Computed values

Q: What does r²SCAN give for hexagonal TbRe2 (P6_3/mmc) (remark: 4f levels left out)?
A: The calculated E_gap is 0.00 eV.

Task: estimate the r²SCAN result for orthorhombic K3Hg11 (Immm).
Answer: formation energy from the elements -0.23 eV/atom

Task: estimate the HSE06 result for trigonal MgHgS2 (P3m1).
Answer: min. optical phonon freq. at Γ (imag. as negative) 25.83 cm^-1

Task: estimate the r²SCAN result for tetragonal La2YGe2 (P4/mbm).
Answer: free-carrier plasma frequency 1.47 eV, √⟨v_F²⟩ 3.08 ×10⁵ m/s, ρλ 78.1 ×10⁻¹⁶ Ω m², lowest free-carrier plasma energy 1.36 eV, maximum Drude plasma frequency 1.67 eV and best-axis ρλ 63.9 ×10⁻¹⁶ Ω m²

Q: What does r²SCAN+DMFT at 600 K with J = 0.2 eV and a fixed double counting, paramagnetic give for monoclinic NiRhSe4 (P2_1/c) (j: 0.2, double counting: fixed, bands: r2scan, kelvin: 600)?
A: The calculated paramagnetic-phase band gap from dynamical mean-field theory is 0.0 eV, the largest long-time local moment (z component, paramagnetic DMFT) is 0.55 μ_B and the maximum DMFT instantaneous local moment √⟨m_z²⟩ is 1.16 μ_B.

Task: estimate the r²SCAN result for tetragonal CeOs2Si2 (I4/mmm).
Answer: formation energy from the elements -0.78 eV/atom

Q: What does r²SCAN+SOC give for rhombohedral In3Ga2N4As (R3m)?
A: The formation energy from the elements is -0.15 eV/atom.

Task: estimate the r²SCAN+rVV10 result for triclinic MgGaAlTe3Se (P1) (at 300 K).
Answer: third-order force as a percentage of the second-order force for classical thermal displacements 19, percentage share of four-phonon interactions in the scattering of heat-conducting phonons 8 and off-diagonal contribution to lattice thermal conductivity in percent 1

Q: What does r²SCAN+rVV10 give for Ta0.64Hf0.36Ox glass (remark: a learned potential made the glass)?
A: The volumetric mass density is 7.814 g cm⁻³, the Young's modulus E is 97.637 GPa, the average cation CN is 5.766, the average bond length is 2.007 Å and the ΔE_form is -3.235 eV/atom.

Q: What does PET-OMat-S (machine-learned potential) give for tetragonal Ba2SrCaAu (P4/mmm)?
A: The min. optical phonon freq. at Γ (imag. as negative) is 34.96 cm^-1.

Q: What does r²SCAN give for monoclinic La3Au3Al (C2/m)?
A: The distance between the nearest gold and aluminum atoms is 2.54 Å, the shortest Au–Au distance is 3.02 Å and the distance between the nearest lanthanum and gold atoms is 3.17 Å.

Q: What does r²SCAN give for rhombohedral Ag3SbSe3 (R3c)?
A: The formation energy from the elements is -0.18 eV/atom.

Q: What does r²SCAN+rVV10 give for tetragonal AgPb3 (P4/mmm)?
A: The formation energy from the elements is 0.05 eV/atom.

Q: What does PBEsol give for monoclinic Cu3SbTe4 (C2/m)?
A: The DOS within ~0.4 eV of E_F is 0.418 states/eV per atom and the highest Γ-point phonon frequency of the simulation cell is 204.5 cm^-1.

Measurements on CdZn3Se4 (alloy, F-43m) find a band gap of 2.46 eV (film, 15 K, photoluminescence).
Q: What does HSE06 give for tetragonal CdZn3Se4 (P-4m2) (-0.75% biaxial strain in the (110) plane)?
A: The calculated smallest valence-to-conduction band gap at the same k-point is 2.011 eV, the strain energy is 0.609 meV atom⁻¹ and the ⟨σ_∥⟩ (tension positive) is -0.536 GPa.

Task: estimate the r²SCAN+rVV10 result for monoclinic CaGa2Cl8 (C2/m).
Answer: elastic stiffness constant C11 21.0 GPa, elastic stiffness constant C12 9.3 GPa, elastic stiffness constant C13 8.1 GPa, elastic stiffness constant C22 9.4 GPa, elastic stiffness constant C23 8.3 GPa and elastic stiffness constant C33 27.2 GPa

Q: What does r²SCAN give for nordenskiöldine (CaSn(BO3)2)?
A: The magnitude of e²qQ/h at the O site is 4.64 MHz and the O NQR frequency ν_NQR (highest line) is 1.23 MHz.

Q: What does HSE06 give for trigonal LaSnSbO6 (P312)?
A: The calculated E_gap is 5.04 eV.

Task: estimate the r²SCAN result for orthorhombic Hf3CoB7 (Cmcm).
Answer: N(E_F) including spin-orbit coupling 0.26 per eV per atom and cohesive energy per atom with spin-orbit coupling (SOC) 6.84 eV/atom

Task: estimate the HSE06 result for Ta5Nb (P4/mmm).
Answer: calculated E_gap 0.00 eV

Task: estimate the PBEsol result for tetragonal SrTiPt2Sn (I-4m2).
Answer: elastic constant C33 183.7 GPa, elastic constant C44 29.62 GPa, Hill-averaged Poisson ratio 0.375, isotropic aggregate V_P 3.912 km/s, v_t (polycrystal) 1.751 km/s and Θ_D (elastic) 212.8 K

Task: estimate the vdW-DF-cx result for cubic Zn4C (Pm-3m).
Answer: bulk elastic modulus 106 GPa

Q: What does r²SCAN give for tetragonal Nb5GaSb2 (I4/mcm)?
A: The ρ_calc is 8.84 g cm⁻³, the E_compound − E_competing phases is 9 meV atom⁻¹, the cohesive energy E_c is 5.40 eV/atom and the N(E_F) is 0.45 per eV per atom.

Q: What does HSE06 give for Ti substituting for Zr in HfZrIr4Zn2 (P4/mmm) (1 in 4) (remark: doubtful)?
A: The DOS within ~0.4 eV of E_F is 0.089 states/eV per atom.